ordered Ba0.5Ca0.5AgAs in P-3m1, no. 164 by r2SCAN+rVV10 → root-mean-square displacement of barium along the c axis at 298 K 0.097 angstrom, rms thermal displacement of Ba atoms normal to the c axis at 298 K 0.101 angstrom, root-mean-square displacement of calcium along the c axis at 298 K 0.099 angstrom, rms thermal displacement of Ca atoms normal to the c axis at 298 K 0.113 angstrom, root-mean-square displacement of silver along the c axis at 298 K 0.150 angstrom, rms thermal displacement of Ag atoms normal to the c axis at 298 K 0.100 angstrom
CdNaFrS2 in I-4m2, no. 119 by r2SCAN+SOC → VB split-off energy 0.16 eV, valence-band spin splitting Δv 1 meV, spin-splitting coefficient αVB 0.05 eV Å, conduction-band spin splitting Δc 0.00 meV
RuOF3 in P212121, no. 19 by r²SCAN → average Ru vibrational frequency ωav 286 cm⁻¹, average O vibrational frequency ωav 494 cm⁻¹, average F vibrational frequency ωav 336 cm⁻¹
Ni2Fe in C2/m, no. 12 by r²SCAN → iron site moment 3.03 Bohr magnetons
Sn4Ga3AuBa2 in P-4m2, no. 115 by r²SCAN → CIE 1976 lightness 81, CIELAB a* 1, CIELAB b* 0.00, C*ab 1
Pd2Se3 in R-3c, no. 167 by r²SCAN → CIE 1976 lightness 82, CIELAB a* -3, CIELAB b* -3, C*ab 4
SnCaO3 in Pnma, no. 62 by a hybrid's calculation of manganese's light (HSE06 ΔSCF on r2SCAN+U's structure, scaled to measurement) → Mn²⁺ emission energy 2.042 eV
MgB2C2(0 1 1) slab in Pnnm, no. 58, outermost layer C, subsurface B, from the bulk band edges by HSE06 → valence band maximum below the vacuum level 4.05 eV
CuNi14Ti in P4/mmm, no. 123 by r²SCAN → nearest-neighbour Ni–Ni distance 2.45 angstrom, first-neighbor distance r(Ni–Cu) 2.48 angstrom, first-neighbor distance r(Ti–Ni) 2.48 angstrom
amorphous C70H30 at 1.951 g/cm³ by r2SCAN+rVV10 (remark: a learned potential made the glass) → k_min(300 K) in the Cahill-Pohl model 1.9 W m-1 K-1, Cahill-Pohl minimum thermal conductivity at high temperature 3.3 W m-1 K-1, longitudinal sound velocity vl 10.6 km/s, transverse sound velocity 5.93 km/s
PbTlI3 in Cmcm, no. 63, electrons in the conduction band by HSE06+SOC → max. power factor/τ (T = 300 K) 6.8 ×10¹⁰ W/(m K² s), max. power factor/τ (T = 600 K) 14 ×10¹⁰ W/(m K² s), max. power factor/τ (T = 900 K) 21 ×10¹⁰ W/(m K² s)
Mo5N6 in P63/mcm, no. 193 by r²SCAN → second-order elastic constant C11 589 GPa, second-order elastic constant C12 205 GPa, second-order elastic constant C13 150 GPa, second-order elastic constant C33 726 GPa, second-order elastic constant C44 226 GPa